Formula & Space group & Case & Method & Remark & Result & experimental value \\
\hline
KTb2CuS4 & #63 & for T = 600 K & DFT (r2SCAN) & - & median phonon MFP for thermal transport 16 nm; median phonon group velocity (heat-carrying modes) 2.2 km s⁻¹; median lifetime of heat-carrying phonons 7.3 ps & - \\
GdThTe4 & Imm2 & - & r2SCAN+rVV10 & - & number of electrons in occupied 5d states per Gd atom 2.0; number of electrons in occupied 4f states per Gd atom 7.1; normalized first moment of the occupied Gd 4f projected density of states about E_F -6.01 eV; number of electrons in occupied 6d states per Th atom 2.6; number of electrons in occupied 5f states per Th atom 0.6; normalized first moment of the occupied Th 5f projected density of states about E_F -2.12 eV & - \\
ordered Hf0.5Ti0.5Ir & #123 & - & DFT (r2SCAN) & - & shear modulus μ 81.8 GPa; Young's modulus 219 GPa; negative ratio of transverse to axial strain 0.34; density 15.7 g/cm^3; B 231 GPa; elastic anisotropy (universal index) 0.19 & - \\
BaLu2Te4 & #62 & - & r2SCAN+rVV10 & - & ⟨q_Bader⟩(Ba) 1.41 e; ⟨q_Bader⟩(Lu) 1.82 e; ⟨q_Bader⟩(Te) -1.26 e & - \\
BaMg4Zn2 & #65 & - & DFT (r2SCAN) & - & bulk modulus B_0 37 GPa & - \\
SrPt2Al3 & #12 & - & DFT (r2SCAN) & - & density 8.12 g/cm^3; energy above the lowest-energy combination of other phases 43 meV/atom; atomization energy per atom 4.95 eV atom⁻¹; N(E_F) 0.33 per eV per atom & - \\
Zr(0001) on top of SrHfO3(001) & - & - & r2SCAN+rVV10 & this method failed a lab check: a work of adhesion's change between two substrates & W_sep 2.11 J/m²; W_adh (upper limit 2 × metal surface energy) 2.11 J/m²; wetting angle 85 degrees & - \\
Hf2Ti2CN3 & #99 & - & DFT (PBEsol) & - & elastic stiffness constant C33 513.3 GPa; elastic stiffness constant C44 150.5 GPa; Voigt-Reuss-Hill Poisson ratio ν_VRH 0.223; longitudinal sound speed in the polycrystalline material 7.135 km s⁻¹; shear sound speed (polycrystalline) 4.258 km s⁻¹; Debye characteristic temperature from elastic data 637.8 K & - \\
CaVMnP2 & #119 & - & DFT (r2SCAN) & - & Mn–P nearest-neighbor distance 2.39 Å; V–P nearest-neighbor distance 2.39 Å; Ca–P nearest-neighbor distance 3.14 Å & - \\
LaPO4 & #14 & - & optB88-vdW & - & a-axis length 6.535 Å; b 7.102 Å; c-axis lattice parameter 8.317 Å; lattice parameter β 126.58 degrees & a = 6.839, b = 7.075, c = 6.508 Å (monazite, P21/n setting, powder XRD, on the paper's own axes) \\
TlAmBr3 & #63 & - & r2SCAN+rVV10 shifted to the HSE06 gap & - & calculated onset energy in excess of the band gap E_g 0.08 eV; photon energy hν at the 10 per micron onset of direct absorption 2.35 eV; direct absorption coefficient at 589 nm 3.0 per μm; photovoltaic efficiency limit of a 0.5 μm film from direct optical transitions 25.9 % & - \\
Cd on an amorphous SiO2 substrate & - & - & DFT (r2SCAN) & a learned potential made the glass & effective gate work function φ_m,eff 3.808 eV; Φ_m,vac (separated metal slab) 3.887 eV; work per unit area to separate the interface without relaxation 0.148 J/m² & - \\